At the r²SCAN+rVV10 level, the (10-1) surface of La3C2N2 (C2/m) shows a vacuum work function of 2.41 eV.

According to DFT (PBE), the (001) surface of VMn (P4/nmm) (no spin) has a vacuum work function of 4.05 eV.

At the DFT (PBE) level, the (0001) surface of hcp Co (P63/mmc) (11.9 Å film) shows a vacuum work function of 5.02 eV. Experimentally, it has a work function of 5.1 eV (hcp, (0001) face, 300 K, photoemission).

At the DFT (PBEsol) level, the (110) surface of ordered W0.5Mo0.5Ge0.5Si1.5 (P4mm) (thickness t = 6.8 Å) shows a vacuum work function of 4.38 eV.